Simulation summary

Crystal, Symmetry, Case, Functional, Remark, Result, lab value
thulium(III) telluride, Fddd, -, r2SCAN, -, bulk modulus 36 GPa, -
Sc5TiIn6, Immm, -, r2SCAN, -, elastic constant (C44) 63.3 GPa; elastic constant (C55) 36.6 GPa; elastic constant (C66) 62.9 GPa, -
ScZr3Te4, P-3m1, -, r²SCAN+rVV10, -, formation energy -1.06 eV per atom, -
NbSi4C5, P3m1, "V(Si)^0 (site 4 of 4), 70 atoms per supercell, pure elements as reference", HSE06, doubtful: it includes the strain energy of another functional's geometry, formation energy 8.54 eV, -
Sr2ZnCoO2S2, P3m1, -, r2SCAN, -, field gradient Vzz (Zn) -7.12 ×10²¹ V/m²; field gradient's asymmetry (Zn) 0.00; quadrupole coupling size (Zn) 21.0 MHz; highest NQR line (Zn) 6.30 MHz; field gradient Vzz (Co) 2.83 ×10²¹ V/m²; field gradient's asymmetry (Co) 0.31, -
FeNi3Si2, P-6m2, -, PBEsol+DMFT, -, largest lasting moment of a d shell in the paramagnet 0.785 μB; largest instantaneous moment of a d shell 1.808 μB; mass enhancement of the quasiparticles 1.795, -
Ba3Ag4Al7, C2/m, -, r2SCAN, -, elastic constant (C46) 7.1 GPa, -
K2PdH4, I4/mmm, electrons, HSE06 with spin–orbit coupling, -, Seebeck coefficient at 900 K (doping 1e+18 per cm³) -631 μV/K; Seebeck coefficient at 900 K (doping 1e+19 per cm³) -434 μV/K; Seebeck coefficient at 900 K (doping 1e+20 per cm³) -246 μV/K; Seebeck coefficient at 900 K (doping 1e+21 per cm³) -115 μV/K, -
Y8CP3S3, R-3m, -, r2SCAN, -, electrons outside the atoms per formula unit 0.03, -
Cu15Ga4Si, P4/mmm, -, r2SCAN, -, formation energy -0.09 eV per atom, -
HfZrO4, Pc, "Al on Hf's site next to Si on Hf's site, an ordered alloy", PBE0, some electrons of Al_Hf–Si_Hf(-3) may be the host's own; some electrons of Si_Hf(-2) may be the host's own, binding energy (positive if they attract) (Al_Hf(-1) + Si_Hf(-2) → Al_Hf–Si_Hf(-3)) 0.53 eV, -
titanium nitride bromide, R-3m, uniaxial strain ∥ [11-20]: -1%, HSE06+D3(BJ), -, computed band gap 1.35 eV, -
LaCoGe, P4/nmm, -, HSE06, -, magnetic moment 0.62 μB per atom, -
TlCuIn2Te4, I-4, -, HSE06, -, computed band gap 0.32 eV, -
Gd2VO4(AsO4), I-4m2, temp. 600 K, r2SCAN, -, lattice thermal conductivity within one 100 nm grain (a) 3.0 W/(m K); lattice thermal conductivity within one 100 nm grain (b) 3.0 W/(m K); lattice thermal conductivity within one 100 nm grain (c) 3.8 W/(m K), -
rhombohedral Ni3Se2, R32, -, r2SCAN, -, percent change of axes for 1 percent of volume (a) 0.31; percent change of axes for 1 percent of volume (c) 0.39, -
Ba2ZnV2O8, P21/c, -, PBE, -, formation energy -2.61 eV per atom, -
Cs2TiCl4IBr, I4mm, -, r2SCAN, -, formation energy -1.98 eV per atom, -
Cs4PbNp3O12, Im-3m, -, r2SCAN, -, electron density of states mass 6.7 m_e; effective density of conduction states at 300 K 4.4e+20 per cm³; distance to the next conduction band of its spin 0.00 eV; hole density of states mass 44 m_e; effective density of valence states at 300 K 7.2e+21 per cm³; distance to the next valence band of its spin 0.00 eV, -
YCu12, I4/mmm, -, r2SCAN, -, plasma frequency 5.07 eV; rms Fermi velocity 5.96 ×10⁵ m/s; resistivity times mean free path 12.5 ×10⁻¹⁶ Ω m²; lowest plasma frequency 4.15 eV; highest plasma frequency 5.47 eV; resistivity times mean free path along best axis 11.2 ×10⁻¹⁶ Ω m², -
Rb6PaO6, R-3, -, r2SCAN, -, resistivity times mean free path along worst axis 99.8 ×10⁻¹⁶ Ω m²; spin polarisation of current -100 %, -
NaAgPbSnCl6, R3, -, r2SCAN, -, formation energy -1.29 eV per atom, -
Na2NpTaN4, P2/m, -, r2SCAN, -, electron effective mass 1.50 electron masses, -
nickel orthovanadate, Cmce, -, r²SCAN+U, -, site moments (V) 0.04 μB, -
wurtzite-derived beryllium silicon nitride, -, "Li(Be), under the most favorable growth conditions for the defect", r²SCAN with HSE06 band edges, further charges may be stable, formation energy with Fermi level at valence band top (charge 0) 2.61 eV; formation energy with Fermi level at valence band top (charge -1) 3.87 eV, -
InNpCl5, C2/c, -, r²SCAN+rVV10 shifted to the HSE06 gap, -, refractive index at 589 nm (at 17° from c) 1.96; refractive index at 589 nm (along b) 2.07; refractive index at 589 nm (at 41° from a) 2.12, -
SrCoPdGa, P21/m, "(2,2) superlattice", r2SCAN, -, density 6.249 g/cm³; mean distance to the nearest neighbour 2.598 Å; lattice constant a 5.878 Å; lattice constant b 6.851 Å; lattice constant c 8.518 Å; β of the conventional cell 90.21 °, -
Fe2Ni, Cmcm, -, r2SCAN, -, log moment slope with log volume 0.41; hydrostatic bulk modulus 185 GPa, "Fe2Ni (alloy, Fm-3m): bulk modulus 101.6 GPa (298 K, adiabatic)"
platinum digermanide, Pnnm, -, r2SCAN, -, density 10.63 g/cm³; energy above competing phases 16 meV/atom; cohesive energy 4.79 eV/atom; states at Fermi level 0.34 per eV per atom, -
CaPt2Au4, I4/mmm, -, r2SCAN, -, formation energy -0.41 eV per atom, -
"NaF (100) on top of CdTe (110), lattice match 2", -, -, r²SCAN+rVV10, -, work of separation 0.157 J/m²; shortest distance across 2.37 Å; interface dipole -1.39 eV, -
FeRh2Cd, P4/mmm, -, PBEsol+DMFT at 600 K with a fixed double counting, -, "magnetic ions' share of the states at the poorer edge of the gap by DMFT, taken as 0 if there is no gap or a wide band sets it 0.00 %", -